* C10H13NO6 (P1, No. 1): HSE06 theoretical least direct gap 5.50 eV, theoretical band gap with spin-orbit coupling 5.41 eV
* K6NbTlAs4 (Pnma, No. 62): HSE06 theoretical least direct gap 1.84 eV, theoretical band gap with spin-orbit coupling 1.75 eV, theoretical least direct gap with spin-orbit coupling 1.78 eV
* CrAmI6 (C2/m): HSE06 theoretical least direct gap 1.45 eV
* Cs2ZnSnTe4 (C2/c, No. 15): HSE06 theoretical least direct gap 1.33 eV
* C5H5AgN2O2 (P21/c, No. 14): HSE06 theoretical least direct gap 5.26 eV, theoretical band gap with spin-orbit coupling 5.04 eV
* K4Nb2S11 (Pca21, No. 29), r2SCAN+rVV10 optimized structure: PBE0 theoretical least direct gap 3.01 eV
* Mg2HgZn2Se5 (C2, No. 5): HSE06 theoretical least direct gap 2.29 eV, theoretical band gap with spin-orbit coupling 2.16 eV
* Sr2MnTiO6 (P4/mbm, No. 127): HSE06 theoretical least direct gap 1.82 eV
* CdSn2Cl6 (C2/m, No. 12): HSE06 theoretical least direct gap 3.92 eV, theoretical band gap with spin-orbit coupling 3.69 eV, theoretical least direct gap with spin-orbit coupling 3.88 eV
* Sr2Nb2O7 (Cmc21): HSE06 theoretical least direct gap 4.40 eV, theoretical band gap with spin-orbit coupling 4.20 eV [measured: band gap 4.0 eV (layered perovskite), band gap 3.87 eV (layered perovskite, powder, UV-vis diffuse reflectance spectroscopy)]
* ScInTe3 (R3c, No. 161): HSE06 theoretical least direct gap 1.23 eV, theoretical band gap with spin-orbit coupling 0.82 eV
* CrTiO3 (P1, No. 1): r2SCAN+U theoretical least direct gap 1.26 eV
* ThP2O6F2 (P-3m1, No. 164): HSE06 theoretical least direct gap 6.88 eV, theoretical band gap with spin-orbit coupling 6.88 eV, theoretical least direct gap with spin-orbit coupling 6.88 eV
* RbBaTaS4 (P21/m, No. 11): r2SCAN+rVV10 theoretical least direct gap 2.93 eV, theoretical band gap with spin-orbit coupling 2.91 eV
* CoGa2Se4 (I-4): r2SCAN theoretical least direct gap 1.50 eV
* LaTaO3(TeO3) (P-1, No. 2): HSE06 theoretical least direct gap 4.91 eV, theoretical band gap with spin-orbit coupling 4.85 eV, theoretical least direct gap with spin-orbit coupling 4.87 eV